WSe₂ [P-6m2] (pressurized to 2 GPa) was studied in r2SCAN+rVV10, where its hole mass (harmonic mean over directions) equals 0.838 m_e. When WSe2 (monolayer, P63/mmc) is measured, the hole mass is 0.45 m_e (monolayer, temperature dependence of Shubnikov-de Haas oscillation amplitude).
Within PBEsol, Cu₆TaVTe₈ [P-4m2] is found to have a hole mass (harmonic mean over directions) of 0.379 m_e.
Within v2-sregTM, Pb₃CdSeTe₃ [Cm] is found to have a hole mass (harmonic mean over directions) of 0.288 m_e.
Within MS1, Ba3Hf2S7 [I4/mmm] (+1.2% shear strain between [110] and [001]) is found to have a hole mass (harmonic mean over directions) of 0.834 m_e.